Experimental results

As measured, SrMo3P2O14 (P21/m, Z = 2, diffraction) is found to have a unit cell volume of 523 Å³.